Simulation summary

Sr2CaMoO6 (Pmmn) by DFT-r2SCAN => electronic band gap at the r2SCAN level without SOC 2.42 eV; vs experimental value: Sr2CaMoO6 (P21/c): optical gap 2.7 eV (at room temperature, from the onset of optical absorption)
InGeF₅ (Immm, no. 71) by DFT-r2SCAN => electronic band gap at the r2SCAN level without SOC 3.08 eV